{"formula": "Mg3Ni4Al", "sg": "P4/mmm", "xc": "r2SCAN", "remark": "metallic, and in good metals electrons carry most of the heat", "Pugh's ratio B/G": 1.91, "longitudinal sound velocity [km s⁻¹]": 5.97, "sound velocity vT (shear mode) [km s⁻¹]": 3.31, "average elastic wave velocity vm [km s⁻¹]": 3.69, "T_Debye [K]": 465, "theoretical minimum κL [W m⁻¹ K⁻¹]": 1.3}
{"formula": "Zr4CON2", "sg": "P2/m", "xc": "r2SCAN", "g(EF) [per eV per atom]": 0.28}
{"formula": "C12H16NiS8", "sg": "P1", "xc": "r²SCAN+rVV10 shifted to the HSE06 gap", "calculated absorption onset relative to the band gap [eV]": 0.00, "direct-transition absorption onset at α = 10 × 10⁴ cm⁻¹ [eV]": 0.64, "direct absorption coefficient at 589 nm [per μm]": 1.3, "ideal solar cell efficiency η (thickness L = 0.5 μm, direct absorption) [%]": 5.3}
{"formula": "SnGaSr2N", "sg": "P21/m", "xc": "r²SCAN+rVV10", "perceptual lightness L*": 68, "color coordinate a*": -3, "b*": -4, "colour coordinate C* (CIELAB)": 5}
{"formula": "orthorhombic Zn2SnO4(001) [spinel (100)]/TiO2(110) [P42/mnm] stack", "xc": "r²SCAN+rVV10", "work of separation [J/m^2]": 1.32, "shortest interatomic distance across the interface [Å]": 1.79}
{"formula": "CaSbAsO6", "sg": "P-31c", "case": "evaluated at temperature T = 600 K", "xc": "r2SCAN", "median velocity of phonons carrying heat along the worst-conducting direction [km s⁻¹]": 1.9, "median phonon lifetime (heat-carrying modes, minimum-κ direction) [ps]": 6.8}
{"formula": "Au2Ir6TaY7", "sg": "Imm2", "case": "pair in the far arrangement", "xc": "MS-PBEl", "remark": "doubtful: it includes the strain energy of another functional's geometry", "pair interaction energy (negative = attractive) [eV]": -0.391}
{"formula": "Al4Pt3IrY2", "sg": "P-4m2", "xc": "r2SCAN", "Bader volume averaged over Y sites [Å³]": 15.3, "Bader volume averaged over Ir sites [Å³]": 27.0, "Bader volume averaged over Pt sites [Å³]": 32.3, "Bader volume averaged over Al sites [Å³]": 6.6}
{"formula": "Mg23La6P", "sg": "Fm-3m", "xc": "r2SCAN", "C11 [GPa]": 57.4, "C12 [GPa]": 32.4, "C44 [GPa]": 32.4}
{"formula": "MnPtZn", "sg": "Imm2", "xc": "r2SCAN", "g(EF) [per eV per atom]": 0.35}
{"formula": "Sr2OTe", "sg": "P4/nmm", "case": "free holes", "xc": "r²SCAN with spin–orbit coupling", "largest ratio of power factor to scattering time at room temperature [×10¹⁰ W/(m K² s)]": 9.4, "largest ratio of power factor to scattering time at 600 K [×10¹⁰ W/(m K² s)]": 24, "largest ratio of power factor to scattering time at 900 K [×10¹⁰ W/(m K² s)]": 39}
{"formula": "Pt4Ba3Ge4", "sg": "Immm", "xc": "r2SCAN", "absorption cross section per particle volume (C_abs/V) for a small sphere immersed in water, 400 to 700 nm [μm²/μm³]": 25, "absorption cross section per particle volume (C_abs/V) for a small sphere immersed in water, 700 to 1350 nm [μm²/μm³]": 7.2}
{"formula": "In2PdSc", "sg": "I4/mmm", "xc": "r2SCAN", "hyperbolic bandwidth [eV]": 0.00, "interband ε2 averaged over 800–2500 nm": 42}
{"formula": "Ga2NiCoY", "sg": "I-4m2", "xc": "r2SCAN", "principal EFG component Vzz at the Y site [×10²¹ V/m²]": -3.81, "asymmetry parameter η of the Y EFG tensor": 0.04, "principal EFG component Vzz at the Co site [×10²¹ V/m²]": -0.39, "asymmetry parameter η of the Co EFG tensor": 0.07, "Co quadrupolar coupling magnitude [MHz]": 3.92, "highest Co NQR frequency [MHz]": 0.839}
{"formula": "CsCaCO3F", "sg": "P-62m", "case": "free carriers (electrons)", "xc": "HSE06 with spin–orbit coupling", "thermoelectric power at room temperature and a carrier density of 1e+18 cm⁻³ [μV K⁻¹]": -417, "thermoelectric power at room temperature and a carrier density of 1e+19 cm⁻³ [μV K⁻¹]": -225, "thermoelectric power at room temperature and a carrier density of 1e+20 cm⁻³ [μV K⁻¹]": -75}
{"formula": "C5H7ClN2O3S", "sg": "P21/c", "xc": "r²SCAN+rVV10", "electron effective mass along [001] [m₀]": 5.5, "electron effective mass along the b axis [m₀]": 9.2}
{"formula": "Ta2BaSe6", "sg": "P-31m", "xc": "PBEsol", "lowest ω_opt(Γ) (< 0 if imaginary) [cm-1]": -56.79}
{"formula": "tungsten(IV) selenide", "sg": "P-6m2", "xc": "HSE06 with spin–orbit coupling", "intrinsic σ/τ along the a axis at 900 K [×10¹⁸ per Ω m s]": 0.0020}
{"formula": "Sn6Cu3Ag2Pd", "sg": "P3m1", "case": "under uniaxial strain of -1% in the [0001] direction", "xc": "PET-OMAD-S (machine-learned potential)", "strain energy [meV per atom]": 0.567, "uniaxial stress (tension positive) [GPa]": -0.958}
{"formula": "AgPd5Sb", "sg": "P4/mmm", "xc": "r2SCAN", "Pd 4d projected DOS at the Fermi level (states/eV per Pd atom)": 0.30, "Ag 4d projected DOS at the Fermi level (states/eV per Ag atom)": 0.14, "Sb 5s projected DOS at the Fermi level (states/eV per Sb atom)": 0.10, "Sb 5p projected DOS at the Fermi level (states/eV per Sb atom)": 0.46}
{"formula": "Tl2TeBr6", "sg": "P4/mnc", "xc": "AM05", "lattice parameter a [Å]": 7.464, "unit cell dimension c [Å]": 11.151, "experimental value": "a = 7.468, c = 10.682 Å (diffraction)"}
{"formula": "Al3Ga2Zr", "sg": "C2/c", "xc": "r2SCAN", "principal EFG component Vzz at the Zr site [×10²¹ V/m²]": -2.74, "asymmetry parameter η of the Zr EFG tensor": 0.45, "Zr quadrupolar coupling magnitude [MHz]": 11.7, "highest Zr NQR frequency [MHz]": 3.37, "principal EFG component Vzz at the Ga site [×10²¹ V/m²]": -5.80, "asymmetry parameter η of the Ga EFG tensor": 0.76}
{"formula": "Ga2SeS2", "sg": "Cmc21", "xc": "r²SCAN+rVV10", "calculated VBM–CBM gap [eV]": 1.63}
{"formula": "rhombohedral barium metatitanate", "sg": "R3m", "case": "2p3/2 core orbital of titanium", "xc": "HSE06", "core-electron binding energy (CEBE) measured from the VB top [eV]": 455.28}
{"formula": "BiSbTe3", "sg": "P2/m", "xc": "r²SCAN with spin–orbit coupling", "remark": "The undoped crystal's own electrons and holes change the coefficient by 10 μV/K or more up to 10¹⁹ per cm³ at 300 K, up to 10²⁰ at 600 K and up to 10²⁰ at 900 K, and the second set's often at heavier doping and lower temperature too. Those values hang on the gap, and on giving electrons and holes the same relaxation time. r2SCAN usually makes a gap too narrow. HSE06 gives these bands a gap of 0.12 eV", "ratio of electrical conductivity to relaxation time at room temperature without doping [×10¹⁸ per Ω m s]": 0.48, "ratio of electrical conductivity to relaxation time at 600 K without doping [×10¹⁸ per Ω m s]": 3.3, "ratio of electrical conductivity to relaxation time at 900 K without doping [×10¹⁸ per Ω m s]": 7.3}
{"formula": "InAu6Ba12", "sg": "Im-3", "xc": "r2SCAN", "cohesive energy Ec [eV per atom]": 3.05, "crystallographic density Dx [g/cc]": 6.27, "ΔEf with SOC [eV per atom]": -0.556}
{"formula": "antifluorite dirubidium sulfide", "xc": "r²SCAN+rVV10 shifted to the HSE06 gap", "direct-transition absorption onset at α = 10 × 10⁴ cm⁻¹ [eV]": 3.92, "direct absorption coefficient at 589 nm [per μm]": 0.00, "ideal solar cell efficiency η (thickness L = 0.5 μm, direct absorption) [%]": 1.5}
{"formula": "CaZr2Rh3", "sg": "P4/mmm", "xc": "r2SCAN", "spectral reflectance R(λ) at 450 nm [%]": 39, "spectral reflectance R(λ) at 550 nm [%]": 40, "spectral reflectance R(λ) at 633 nm [%]": 44, "spectral reflectance R(λ) at 650 nm [%]": 46}
{"formula": "BaNiP2O8", "sg": "P-3", "xc": "r²SCAN+U", "ω_max [cm-1]": 1091, "mean vibrational frequency [cm-1]": 479, "Debye characteristic temperature from the first moment of the phonon spectrum [K]": 920, "maximum phonon gap [cm-1]": 281, "zero-point energy (ZPE) [meV per atom]": 89.2, "mass-specific isochoric heat capacity at 298 K [J/(g K)]": 0.510}
{"formula": "AgGaGeSe4", "sg": "I-4", "xc": "r²SCAN+rVV10 and r²SCAN", "electron Fröhlich coupling constant": 0.422, "e⁻ polaron binding energy [meV]": 10, "conduction-band polaron mass [m₀]": 0.23, "Frohlich coupling strength for holes": 1.15, "hole-polaron binding energy Eb [meV]": 28, "h⁺ polaron eff. mass [m₀]": 1.8}
{"formula": "ThGdKTe6", "sg": "Amm2", "xc": "r2SCAN", "modulus of rigidity (G) [GPa]": 10, "Young modulus [GPa]": 26}
{"formula": "HRhS2", "sg": "Pmn21", "xc": "HSE06+D3", "calculated VBM–CBM gap [eV]": 1.45}